First-principles data

- AuBaAs (P-6m2): DFT (PBEsol) density of states within about 0.2 eV of the Fermi level 0.234 states/eV per atom, mean Fermi velocity 2.644 10⁵ m/s, shear modulus (Hill average) 32.31 GPa, Young's modulus (Hill average) 82.13 GPa, elastic constant C11 127.5 GPa, elastic constant C12 54.80 GPa
- antifluorite Mg2Sn (Fm-3m), at 1.5 GPa: LAK density of states within about 0.2 eV of the Fermi level 0.053 states/eV per atom
- TiP (P63/mmc): DFT (PBEsol) density of states within about 0.2 eV of the Fermi level 0.739 states/eV per atom, Drude plasma energy (mean over directions) 3.878 eV, Drude plasma energy (in the basal plane) 3.493 eV, Drude plasma energy (along c) 4.550 eV, resistivity times mean free path, ρλ (mean over directions) 11.65 10⁻¹⁶ Ω m², resistivity times mean free path, ρλ (in the basal plane) 14.49 10⁻¹⁶ Ω m²
- Nb2VCN2 (P-6m2): WC density of states within about 0.2 eV of the Fermi level 0.415 states/eV per atom
- LaCo2B2 (I4/mmm): DFT-LDA density of states within about 0.2 eV of the Fermi level 0.429 states/eV per atom
- VSSe, sheet, two layers, parallel, Se over S: LDA (VWN) density of states within about 0.2 eV of the Fermi level 0.844 states/eV per atom, largest spin moment on one atom 0.000 μB
- hexagonal close-packed Ti: DFT (PBEsol) density of states within about 0.2 eV of the Fermi level 1.059 states/eV per atom, mean Fermi velocity 2.601 10⁵ m/s, Drude plasma energy (mean over directions) 3.947 eV, Drude plasma energy (in the basal plane) 3.918 eV, Drude plasma energy (along c) 4.005 eV, resistivity times mean free path, ρλ (mean over directions) 11.35 10⁻¹⁶ Ω m²; vs measured: plasma energy 2.52 eV (Drude fit by eye to infrared optical constants)
- fcc Pt, +4.5% uniaxial strain along [110]: DFT-LDA density of states within about 0.2 eV of the Fermi level 1.611 states/eV per atom, mean Fermi velocity 4.632 10⁵ m/s, Drude plasma energy (mean over directions) 9.176 eV, resistivity times mean free path, ρλ (mean over directions) 3.553 10⁻¹⁶ Ω m², energy relative to the unstrained cell 10.69 meV/atom, uniaxial stress, positive in tension 3.810 GPa; vs measured: unstrained Pt (Fm-3m): plasma energy 5.1 eV